| Crystal | Space group | System | Theory | Remark | Result | observed |
|---|---|---|---|---|---|---|
| Sc$_3$AlO | #63 | - | r2SCAN | - | C11 201 GPa; C12 52.6 GPa; C13 59.9 GPa; C22 174 GPa; C23 67.5 GPa; C33 196 GPa | - |
| LaMn$_3$Sc$_4$O$_{12}$ | #204 | - | r2SCAN+U | - | mean net atomic charge of La from Bader analysis 2.13 e; mean net atomic charge of Mn from Bader analysis 1.79 e; mean net atomic charge of Sc from Bader analysis 2.10 e; mean net atomic charge of O from Bader analysis -1.32 e | - |
| Sr$_3$ZnCoO$_6$ | #15 | (100) face, top layer O, then Sr, from the bulk band edges | r2SCAN+U | - | surface electron affinity χ 3.74 eV | - |
| BaGeSe$_2$ | #26 | 300 K | r2SCAN+rVV10 | - | 50% quantile of the κ$_L$-weighted phonon frequency distribution for a 100 nm grain size 48 1/cm; 90% quantile of the κ$_L$-weighted phonon frequency distribution for a 100 nm grain size 107 1/cm | - |
| Li$_{15}$Mn$_4$O(PO$_4$)$_3$P$_4$ | #3 | (001) face | r2SCAN | - | γ$_{surf}$ 0.65 J m⁻² | - |
| gamma-MgH2 | Pbcn | +1.6% uniaxial strain along [010] | HSE06 | - | calculated E$_{gap}$ 4.82 eV | - |
| ZrAgIn | P-6m2 | - | r2SCAN | - | reflectance dip wavelength 400 nm; reflectance at the dip 38 % | - |
| thortveitite-type In$_2$Si$_2$O$_7$ (010)/tetragonal AgGaSe$_2$ (110), lattice match 2 | - | - | r2SCAN+rVV10 | - | work of separation 1.09 J m⁻²; shortest nearest-neighbour distance across the interface 1.82 angstrom; interfacial dipole energy -0.793 eV | - |
| M-niobia | - | +1% uniaxial deformation along [110] | HSE06 | - | calculated smallest valence-to-conduction band gap at the same k-point 3.519 eV; elastic strain energy 1.166 meV atom⁻¹; axial stress under uniaxial loading (tensile positive) 2.587 GPa | unstrained Nb2O5 (orthorhombic T-phase, Pbam): band gap = 3.42 eV (powder, UV-vis spectroscopy) |
| Cs2PtSb2 | Cmcm | - | r2SCAN+rVV10 | - | C44 8.7 GPa; C55 5.9 GPa; C66 10.4 GPa | - |
| Ba$_2$CuMnAl$_2$F$_{14}$ | #15 | - | r2SCAN+U | - | d$_{NN}$(Al–F) 1.78 angstrom; d$_{NN}$(Cu–F) 1.89 angstrom; d$_{NN}$(Mn–F) 2.12 angstrom; d$_{NN}$(Ba–F) 2.68 angstrom | - |
| GdHS | #194 | - | r2SCAN | - | E(VB) − E(VB−1) in the spin channel of the valence-band maximum 0.46 eV | - |
| GaVO4 | P1 | - | PET-MAD-S 1.6+D3(BJ) (machine-learned potential) | - | bulk modulus 65 GPa | - |
| BaMnO3 | P63cm | - | r2SCAN+U | - | m$_e$* 3.80 m_0 | - |
| TiRh$_2$ | #62 | - | r2SCAN | - | modulus of rigidity 81.7 GPa; Young's modulus of elasticity 219 GPa; Poisson's ratio σ 0.34; density 9.86 g/cm^3; bulk modulus B 231 GPa; universal anisotropy index A^U 0.11 | - |
| SrRh2O4 | Pmmn | - | r2SCAN | - | mean net atomic charge of Sr from Bader analysis 1.62 e; mean net atomic charge of Rh from Bader analysis 1.30 e; mean net atomic charge of O from Bader analysis -1.06 e | - |
| LaBiO$_4$ | #15 | Mg substitutional on La (Mg$_{\mathrm{La}}$) | DD-RSH-CAM | further charges may be stable | trap level E$_t$ − E$_v$ (+2/+3) 1.71 eV; trap depth E$_c$ − E$_t$ (+2/+3) 1.73 eV; trap level E$_t$ − E$_v$ (+1/+2) 2.01 eV; trap depth E$_c$ − E$_t$ (+1/+2) 1.42 eV; trap level E$_t$ − E$_v$ (-1/+1) 2.06 eV; trap depth E$_c$ − E$_t$ (-1/+1) 1.37 eV | - |
| C$_8$H$_7$NO$_3$S | #11 | - | r2SCAN+rVV10 | - | formation energy relative to the convex hull 262 meV atom⁻¹; cohesive energy E$_c$ 4.99 eV/atom; density 1.62 g/cm^3 | - |
| Sc5Ge3 | P63/mcm | - | r2SCAN+rVV10 | - | Wulff shape elongation 1; flatness of the crystal's equilibrium form 1.203; area fraction of the dominant facet family in the Wulff shape 27 %; ⟨γ⟩_Wulff 1.68 J m⁻²; nanoparticle formation energy (size 5 nm) -0.681 eV/atom; sphericity of the Wulff shape 0.96 | - |
| TaCoIr | #63 | in the TaCoNi lattice | r2SCAN | - | average DOS within approximately ±0.2 eV of the Fermi level 0.726 states/eV per atom | - |
| C$_{14}$H$_{15}$NO$_3$S | #4 | - | r2SCAN+rVV10 | - | electron mass parallel to the b-axis 2.0 m_0; effective electron mass at 6° to the a* axis 45 m_0 | - |
| YPtSn3 | Cmmm | - | r2SCAN | - | mean net atomic charge of Y from Bader analysis 1.71 e; mean net atomic charge of Pt from Bader analysis -1.56 e; mean net atomic charge of Sn from Bader analysis -0.05 e | - |
| Cs$_2$PaF$_7$ | #15 | conduction electrons | HSE06 with spin–orbit coupling | The electrons are so heavy that they may hop rather than move in bands, which the calculation assumes | thermoelectric power (TEP) at 900 K with doping of 1e+18 per cubic centimetre -903 μV/K; thermoelectric power (TEP) at 900 K with doping of 1e+19 per cubic centimetre -704 μV/K; thermoelectric power (TEP) at 900 K with doping of 1e+20 per cubic centimetre -506 μV/K; thermoelectric power (TEP) at 900 K with doping of 1e+21 per cubic centimetre -306 μV/K | - |
| LuCo$_3$B$_2$ | #191 | neutral H interstitial (H$_{\mathrm{i}}$), supercell of 36 atoms | HSE06 | - | average DOS within approximately ±0.4 eV of the Fermi level 0.241 states/eV per atom | - |